First-principles data

| Crystal | Space group | System | expt. | Functional | Volume [Å³/atom] |
|---|---|---|---|---|---|
| Ni4S | P-421c | - | - | r2SCAN | 10.9 |
| Be2K3F8 | R-3m | - | - | r2SCAN | 13.9 |
| spinel zinc ferrite | - | - | volume 10.74 Å³/atom (diffraction) | RPBE | 11.3 |
| YPdP | P63/mmc | +1% biaxial strain in the (0001) plane | - | r2SCAN | 19.0 |
| NbBaSbO6 | Cm | - | - | MACE-MPA-0+D3(BJ) (machine-learned potential) | 16.2 |
| Mg3SrGeN4 | I41/a | - | - | HSE06 | 13.0 |
| PrHg | Pm-3m | - | volume 27.41 Å³/atom (diffraction) | r2SCAN | 28.4 |
| Ni3PdRh3Fe7 | P4mm | - | - | PBEsol | 11.9 |